Computed values

Si₃Te₄ (space group R3̄m) by r2SCAN+rVV10 => magnetization M 0.0 μB/atom
KPd₂ (space group Fd3̄m) by r2SCAN => magnetization M 0.0 μB/atom
W₄Mo₅Se₆S₃₆ (space group P3) by HSE06+D3 => magnetization M 0.0 μB/atom
Ta₂MoOs (space group F4̄3m) by r2SCAN => magnetization M 0.0 μB/atom
VHf₂SSe₅ (space group Cm) by r2SCAN+D3(BJ) => magnetization M 0.1 μB/atom
cubic perovskite SrFeO₃ (space group Pm3̄m) by PBEsol => magnetization M 0.7 μB/atom; vs measured: saturation moment per atom 0.7 μB (in a saturating field, 4 K, pulsed-field magnetization along [111])
K₂Ca(HF₂)₄ (space group P4/nnc) by r2SCAN => magnetization M 0.0 μB/atom
C₂₂H₃₀N₁₂NiO₈ (space group P1̄) by r2SCAN+rVV10 => magnetization M 0.0 μB/atom
Nd2MgNiO6 (space group P21/c) by r2SCAN (remark: 4f moments left out) => magnetization M 0.0 μB/atom
Ba3Ge2B6O16 (space group P-1) by r2SCAN => magnetization M 0.0 μB/atom
CrMnAsP (space group P2₁), superlattice period 2 + 2 by HSE06 (remark: doubtful: it relaxed to a cell whose proportions differ from the given one's by over 8%) => magnetization M 1.7 μB/atom
K₅PuO₆ (space group C2/m) by r2SCAN+U => magnetization M 0.1 μB/atom
Sr2FeNbO6 (space group P21/c) by r2SCAN+U => magnetization M 0.0 μB/atom
MoTiSSe3 (space group Pm), on the lattice of HfTiSSe3 by vdW-DF2 => magnetization M 0.2 μB/atom
Ta₂Nb₂C₃ (space group C2/m) by r2SCAN => magnetization M 0.0 μB/atom
Ba₃PbMgUO₉ (space group P4/nmm) by r2SCAN => magnetization M 0.0 μB/atom